DFT results

HSE06 hybrid DFT run on trigonal Fe2O6Sr (P-31m) finished: calculated band gap = 2.69 eV
SCAN+rVV10 run on orthorhombic I3In2Na (Immm), -4.5% biaxial strain in the (010) plane finished: calculated band gap = 1.43 eV
GW (G0W0 from r2SCAN) run on monoclinic Ba3O20Si4TeZn6 (C2/m) finished: calculated band gap = 5.58 eV [expt.: Ba3O20Si4TeZn6 (monoclinic): band gap = 4.4 eV]
PBE0+SOC run on tetragonal copper cadmium germanium selenide, -3.6% biaxial strain in the (001) plane finished: calculated band gap = 1.53 eV [expt.: Cu2CdGeSe4 (I-42m): optical gap = 1.2 eV (taken as a direct gap, at 300 K, from a Tauc plot of absorption, on a single crystal)]
r2SCAN meta-GGA run on monoclinic AuNi2Pt8 (C2/m) finished: calculated band gap = 0.00 eV
HSE06 hybrid DFT run on orthorhombic thallium lead trichloride (TlPbCl3) (Pnma) finished: calculated band gap = 3.49 eV
HSE06 hybrid DFT run on cubic Cs2F6PbSr (Fm-3m) finished: calculated band gap = 6.15 eV
HSE06 hybrid DFT run on K2HgSnTe4 (I-42m) finished: calculated band gap = 1.10 eV
r2SCAN+rVV10 run on BaMg2P2 (Fddd) finished: calculated band gap = 1.26 eV
HSE06 hybrid DFT run on Mg2PdH4 (I4/mmm) finished: calculated band gap = 0.00 eV
HISS run on orthorhombic ordered W0.375Mo0.625 (Imm2) finished: calculated band gap = 0.00 eV
r2SCAN+rVV10 run on triclinic C16H11IO (P1) finished: calculated band gap = 2.24 eV
SG4 run on α-PbO (P4/nmm) finished: calculated band gap = 1.15 eV [expt.: band gap = 1.92 eV (α-PbO litharge, tetragonal)]
HSE06 hybrid DFT run on SmMoO4Cl (C2/m) (remark: 4f levels left out) finished: calculated band gap = 3.92 eV
r2SCAN meta-GGA run on tetragonal La3ScY12 (P4/mmm) finished: calculated band gap = 0.00 eV
HSE06 hybrid DFT run on rhombohedral CrFeO8P2 (R3) finished: calculated band gap = 3.57 eV
r2SCAN meta-GGA run on tetragonal CdMg30O32Zn (P4/mmm) finished: calculated band gap = 4.76 eV
HISS run on monoclinic ordered Ba0.5Sr0.5Bi5 (C2/m) (remark: doubtful: it relaxed to a cell whose proportions differ from the given one's by over 8%) finished: calculated band gap = 0.00 eV
HSE06 hybrid DFT run on hexagonal calcium monotelluride (CaTe) (P6_3/mmc) finished: calculated band gap = 2.47 eV [expt.: CaTe (Fm-3m): optical gap = 4.1 eV]
HSE06 hybrid DFT run on CuAlSeS (Cc) finished: calculated band gap = 2.70 eV
r2SCAN+rVV10 run on orthorhombic tin(II) oxide (SnO) (Pmn2_1), +3.6% shear strain between [100] and [001] finished: calculated band gap = 1.66 eV [expt.: unstrained SnO (P4/nmm): band gap = 0.7 eV (indirect, optical absorption)]
HSE06 hybrid DFT run on monoclinic C12H12N4O7 (P2_1) finished: calculated band gap = 3.04 eV
HSE06 hybrid DFT run on hexagonal Al3Cu2PdZr3 (P-62m) finished: calculated band gap = 0.00 eV
HSE06 hybrid DFT run on weberite-type Gd3NbO7 (C222_1) finished: calculated band gap = 4.34 eV